Sc2Se3 in Immm, no. 71 by DFT (r2SCAN) -> hole effective mass along the a axis 0.19 m_e, effective mass of holes in the b direction 0.55 m_e, m*_h,∥c 0.67 m_e
YNiAs in P-6m2 by DFT (PBEsol) -> mean atomic volume 17.8 Å³ per atom
C28H12F4N4O2S2 in P-1, at 4 GPa by HSE06+D3 -> distance from fluorine to the furthest atom in its first coordination sphere 1.328 angstrom, relative volume variation -16.67 %
Mo2SeS3 in P3m1, no. 156, evaluated at temperature T = 300 K by r²SCAN+rVV10 -> κ_ph 55 W/m-K, isotopically pure lattice thermal conductivity 64 W/m-K, phonon thermal conductivity for a grain size of 100 nm 22 W/m-K, lattice thermal diffusivity 29 mm²/s, isochoric heat capacity per unit volume 1.90 MJ/(m³ K), heat-capacity-weighted anharmonic linewidth (% of frequency) 0.22
Cs2KCrF6 in Fm-3m, no. 225 by r²SCAN+U -> average chromium spin moment with its induced spin polarisation included 3 μ_B
glassy Cu0.63N0.16Ti0.14Ni0.07 by DFT (r2SCAN) (remark: a learned potential made the glass; the alloy has partly unmixed; some cells are partly ordered) -> specific heat capacity in the harmonic approximation at 100 K 0.249 J/(g K), specific heat capacity in the harmonic approximation at 150 K 0.325 J/(g K), specific heat capacity in the harmonic approximation at 200 K 0.370 J/(g K), specific heat capacity in the harmonic approximation at 250 K 0.397 J/(g K), specific heat capacity in the harmonic approximation at 300 K 0.415 J/(g K), specific heat capacity in the harmonic approximation at 400 K 0.436 J/(g K)
AgGaSeS in I2_12_12_1, no. 24, hole transport by r²SCAN+SOC (remark: The undoped crystal's own electrons and holes change the coefficient by 10 μV/K or more up to 10¹⁸ per cm³ at 900 K, and the second set's often at heavier doping and lower temperature too. Those values hang on the gap, and on giving electrons and holes the same relaxation time. r2SCAN usually makes a gap too narrow. HSE06 gives these bands a gap of 1.83 eV) -> Seebeck coefficient (1e+18 cm⁻³ doping, 900 K) 763 uV/K, Seebeck coefficient (1e+19 cm⁻³ doping, 900 K) 576 uV/K, Seebeck coefficient (1e+20 cm⁻³ doping, 900 K) 379 uV/K, Seebeck coefficient (1e+21 cm⁻³ doping, 900 K) 191 uV/K
glaucochroite (CaMnSiO4) by r²SCAN+U and HSE06 -> band center of the strongest IR absorption 867 1/cm, IR intensity of the most intense mode 716 km/mol, total intensity of the IR-active modes 4286 km/mol, highest LO frequency of the IR-active modes 1027 1/cm
LiAlGeSi6As2 in P3m1, no. 156, temperature: 300 by hybrid DFT (HSE06) -> largest principal value of the lattice thermal conductivity tensor at 300 K (HSE06, phonon BTE) 36.98 W/m-K, direction-averaged LTC in the isotopically pure limit at 300 K (phonon BTE at the HSE06 level) 27.11 W/m-K, HSE06-BTE ratio of four-phonon to total scattering for heat-conducting modes at T = 300 K 8.9 %, cutoff MFP giving half of the total lattice thermal conductivity at 300 K by the BTE with the HSE06 hybrid functional 90.7 nm, phonon thermal conductivity along a at 300 K from the BTE with HSE06 force constants 36.98 W/m-K, BTE-calculated LTC along the b axis at 300 K using HSE06 36.98 W/m-K
CaGeO3 wollastonite in P-1, no. 2, (001) slab, O termination above Ca and GeO, from the bulk band edges by hybrid DFT (HSE06) -> surface ionization potential (IP) 7.38 eV
MgSe in R3m, no. 160 by r²SCAN+rVV10 -> pressure derivative of the band gap 91.9 meV/GPa, computed slope of E_g versus the natural logarithm of volume -4.67 eV, computed dE_g^dir/d ln V -4.67 eV, bulk modulus −V(∂P/∂V) 50.9 GPa; vs experimental value: MgSe (Fm-3m): bulk modulus 62.8 GPa (powder, energy-dispersive X-ray diffraction under pressure)
K4Ac3BiO8 in R-3m, no. 166 by DFT (r2SCAN) -> EFG tensor eigenvalue V_zz for Bi 0.52 ×10²¹ V/m², asymmetry parameter η of the Bi EFG tensor 0.00, Bi NQCC (absolute value) 5.35 MHz, highest ν_NQR(Bi) 0.891 MHz, EFG tensor eigenvalue V_zz for Ac 44.5 ×10²¹ V/m², asymmetry parameter η of the Ac EFG tensor 0.25
Ag2V3SeS6 in Amm2, no. 38 by DFT (r2SCAN) -> number of 3p electrons per sulfur atom in filled states 4.5, occupied S 3p band centre relative to E_F -4.04 eV
Sr5Nb4O15 in P-3c1, Sr 3d5/2 core level by hybrid DFT (HSE06) -> VBM-referenced binding energy (BE) 129.29 eV
Y4AuN3 in P6_3/mmc, no. 194 by DFT (r2SCAN) -> net magnetic moment μ 0.14 Bohr magnetons per atom
MgHgZn2TeSe3 in Cm, no. 8, under biaxial strain of -1.5% in the (001) plane by hybrid DFT (HSE06) -> unit-cell parameter a 8.271 angstrom, unit-cell parameter b 8.327 angstrom, c-axis length 7.415 angstrom, ρ 5.640 g/cm³, mean distance to the closest neighbouring atom 2.532 angstrom, min. Mg–1NN distance 2.561 angstrom
Yb3Ni in Pnma, no. 62 by DFT (r2SCAN) -> EFG tensor eigenvalue V_zz for Ni 2.98 ×10²¹ V/m², asymmetry parameter η of the Ni EFG tensor 0.93, Ni NQCC (absolute value) 11.7 MHz, highest ν_NQR(Ni) 6.63 MHz
Co2MnS4 in Fd-3m, no. 227 by r²SCAN+SOC -> orbital magnetic moment of manganese with spins along the a axis 0.005 μ_B
LiAc4PtO8 in Cmmm by DFT (r2SCAN) -> E(VB) − E(VB−1) in the spin channel of the valence-band maximum 0.00 eV
Y2MnS4 in Fd-3m, no. 227 by DFT (r2SCAN) -> first moment of the normalized yttrium partial phonon density of states 149 1/cm, first moment of the normalized manganese partial phonon density of states 149 1/cm, first moment of the normalized sulfur partial phonon density of states 228 1/cm
Ti8ON4 in P-4m2, (101) surface, ending in half a plane of Ti over Ti2ON and, on the other side, ending in half a plane of Ti over Ti2N by DFT (r2SCAN) -> average surface energy 2.30 J m⁻², isotropic part of the mean tensile surface stress 1.9 N/m
Ag2PbO2 in C2/c, no. 15 by DFT (r2SCAN) -> K_0 48 GPa
AuInSn in F-43m by DFT (r2SCAN) -> shear modulus 17.5 GPa, elastic modulus (E) 48.7 GPa, negative ratio of transverse to axial strain 0.39, ρ 9.77 g/cm³, bulk modulus −V(∂P/∂V) 72.9 GPa, universal elastic anisotropy (A_U) 0.00
MnTiF6 in Fm-3m, no. 225, neutral manganese vacancy defect (VMn), 32-atom host supercell by PBEsol+DMFT (remark: doubtful: the run may have ended in a false, metastable or unconverged electronic or spin state) -> maximum dynamically screened moment of a d shell in the paramagnetic state 3.935 μ_B, maximum short-time (τ = 0) d-shell moment 3.971 μ_B